Crystal, Space group, Case, Functional, Remark, Result, measured
praseodymium diarsenide, "P2₁/c, no. 14", -, r²SCAN, -, clamped-ion dielectric permittivity ε(∞) 17.4; lattice contribution to the permittivity ε_latt 6.11; refr. index 4.17; birefringence 0.482; reflectivity below the band gap 0.376; electronic dipole polarizability 14.9 Å³ per formula unit, -
wolframite-type scandium niobate, -, -, r²SCAN, -, modulus of elasticity in shear 69.0 GPa; modulus of elasticity in tension 184 GPa; Poisson's coefficient ν 0.33; mass density 4.80 g/cc; bulk modulus of elasticity 177 GPa; universal anisotropy 0.82, -
CaPuO₂Br, "P2₁/m, no. 11", -, HSE06, -, computed electronic band gap 2.57 eV, -
Heusler Co₂FeGe, "Fm-3m, no. 225", -, B3LYP, -, μ_spin(Co) 1.57 Bohr magnetons; μ_spin(Fe) 3.23 Bohr magnetons, "ordered moment = 2.56 μB (for Fe, 5 K, powder neutron diffraction)"
Nb₂Ir₂GaSb, "I-42d, no. 122", -, r²SCAN, -, computed minimum direct band gap 0.55 eV; bandgap calculated with spin–orbit coupling (SOC) 0.53 eV, -
ZrNbB₄, "P6/mmm, no. 191", -, r2SCAN with the coupling to phonons, -, "linear specific heat coefficient γel (r2SCAN, incl. any SOC correction) 4.34 mJ/(mol K²)", -
alpha-zirconium(IV) sulfate, -, -, r2SCAN+rVV10, -, modulus of elasticity in shear 40 GPa; modulus of elasticity in tension 105 GPa, -
BaMg₄Al, "Pmma, no. 51", -, r²SCAN, -, imaginary dielectric function ε2 (interband only) at 0.5 eV 38; imaginary dielectric function ε2 (interband only) at 0.75 eV 34; imaginary dielectric function ε2 (interband only) at 1 eV 40; imaginary dielectric function ε2 (interband only) at 1.25 eV 45; imaginary dielectric function ε2 (interband only) at 1.5 eV 42; imaginary dielectric function ε2 (interband only) at 2 eV 28, -
Ga4As3N, P-43m, holes, r2SCAN with spin–orbit coupling, "The undoped crystal's own electrons and holes change the coefficient by 10 μV/K or more up to 10²¹ per cm³ at 300 K, up to 10²¹ at 600 K and up to 10²¹ at 900 K, and the second set's often at heavier doping and lower temperature too. Those values hang on the overlap, and on giving electrons and holes the same relaxation time. r2SCAN can close a real gap. HSE06 gives these bands no gap", 300 K Seebeck coefficient when doped to 1e+18 carriers per cubic centimeter 11 uV/K; 300 K Seebeck coefficient when doped to 1e+19 carriers per cubic centimeter 13 uV/K; 300 K Seebeck coefficient when doped to 1e+20 carriers per cubic centimeter 24 uV/K; 300 K Seebeck coefficient when doped to 1e+21 carriers per cubic centimeter 56 uV/K, -
SrCaCo4C4, I422, on the lattice of SrCaCo4N4, r2SCAN+rVV10, -, computed electronic band gap 0.00 eV, -
C₃H₆AgClN₄, "Pnma, no. 62", -, r2SCAN+rVV10, -, "Ag 4d electron count per atom (filled states) 9.8; silver 4d band centre (filled states only, valence band top at zero) -2.35 eV; C 2p electron count per atom (filled states) 2.9; carbon 2p band centre (filled states only, valence band top at zero) -5.69 eV; N 2p electron count per atom (filled states) 2.6; nitrogen 2p band centre (filled states only, valence band top at zero) -5.44 eV", -
HfTi₂Se₆, "C2/m, no. 12", -, PBEsol, -, ΔEf -0.94 eV/atom, -
MoNiAl2, Fm-3m, +3% biaxial strain in the (001) plane, HSE03, -, computed electronic band gap 0.00 eV, -
Ca₂Ni₃PtP₄, "P-4m2, no. 115", -, r²SCAN, -, plasma frequency ωp 3.59 eV; root-mean-square Fermi velocity 3.73 ×10⁵ m/s; resistivity–mean free path product (ρλ) 16.8 ×10⁻¹⁶ Ω m²; lowest plasma frequency ωp 3.08 eV; maximum Drude plasma frequency 3.82 eV; ρλ along the most favorable axis 14.5 ×10⁻¹⁶ Ω m², -
AuV₃O₉, "C2/c, no. 15", -, HSE06, -, computed minimum direct band gap 2.99 eV; bandgap calculated with spin–orbit coupling (SOC) 2.83 eV; computed smallest direct gap including spin–orbit coupling (SOC) 2.89 eV, -
Li4P2O7, P-1, -, r2SCAN with spin–orbit coupling, -, valence-band spin-splitting energy 0.00 meV; linear spin-splitting coefficient for holes 0.00 eV Å; conduction-electron spin splitting 0.00 meV; spin-splitting parameter α of the conduction band 0.00 eV Å, -
1L SnSe on a Tl (10-10) electrode, -, -, r2SCAN+rVV10, -, energy per unit area to separate the interface into unrelaxed slabs 0.489 J/m²; monolayer–substrate separation 2.92 Å; contact work function 3.65 eV; vacuum level change (sheet-covered minus bare surface) 0.212 eV, -
EuIn2P2, P63/mmc, "(10-10) surface, ending in In (out of InP) over P (out of InP) and Eu", r2SCAN+rVV10, -, mean in-plane tensile surface stress 0.5 N/m, -
filled skutterudite NdOs₄Sb₁₂, -, -, r²SCAN, 4f levels left out, bandgap calculated with spin–orbit coupling (SOC) 0.00 eV, "band gap = 0 eV (skutterudite, a metal, no gap)"
CoNiRu₂Cu₃, "Imm2, no. 44", -, PBEsol, -, net magnetic moment μ 0.12 Bohr magnetons per atom, -
NiAs-type aluminum phosphide, -, (11-20)-oriented surface, r²SCAN, -, E_vac − EF 5.75 eV, -
CsAgZn₂Cl₆, "C2/c, no. 15", -, r2SCAN+rVV10 shifted to the HSE06 gap, -, "E_onset (direct absorption, α = 1/μm) 4.94 eV; computed onset energy in excess of the band gap Eg 0.66 eV; E_onset (direct absorption, α = 10/μm) 5.98 eV; direct absorption coefficient at 589 nm 0.00 per μm; theoretical maximum power conversion efficiency of a 0.5 μm thick solar cell from direct absorption 0.0 %", -
YFe₃, "P6₃/mmc, no. 194", -, r²SCAN, without LO-TO splitting, highest Γ-point phonon frequency 284 1/cm, -
La₂NS, "R-3m, no. 166", -, r²SCAN, "metallic, and in good metals electrons carry most of the heat", B/G ratio 2.00; longitudinal speed of sound 5.28 km s⁻¹; transverse wave speed cT 2.89 km s⁻¹; average sound velocity 3.22 km s⁻¹; TD 343 K; minimum lattice contribution to the thermal conductivity 0.79 W/m-K, -
BeO, P63/m, at 300 K, r²SCAN, -, lattice contribution to the thermal conductivity parallel to a 57 W/m-K; κL along b 57 W/m-K; lattice part of the thermal conductivity along c 140 W/m-K, "BeO (P63mc): thermal conductivity = 250 W/(m K) (substrate); BeO (bromellite, P63mc): thermal conductivity = 370 W/(m K) (in the basal plane)"
In5N4As, Imm2, -, r2SCAN+rVV10, -, mean atomic volume 17.4 Å³ per atom, -
1L phosphorene on a Pd (100) electrode, -, -, r2SCAN+rVV10, -, energy per unit area to separate the interface into unrelaxed slabs 2.903 J/m²; monolayer–substrate separation 1.984 Å; contact work function 5.163 eV; vacuum level change (sheet-covered minus bare surface) -0.612 eV, -
MgSc3O, Cmmm, -, SevenNet-0 (machine-learned potential), -, θD from the mean sound velocity 388.9 K, -
V₃Fe, "Pm-3n, no. 223", -, r²SCAN, without LO-TO splitting, highest Γ-point phonon frequency 348 1/cm, -
La2CuZnO6, R-3, -, r²SCAN, -, computed electronic band gap 0.00 eV, -
MgV3O6, P1, -, r2SCAN+U, -, μ0M 0.52 T, -
"SnO₂-In₂O₃-Al₂O₃-ZnO glass (24.5 mol% ZnO, 19 mol% In₂O₃ and 17 mol% Al₂O₃, balance SnO₂)", -, -, r2SCAN+rVV10, a learned potential made the glass, dielectric constant (electronic part) 3.91; ε(0) 14.0, -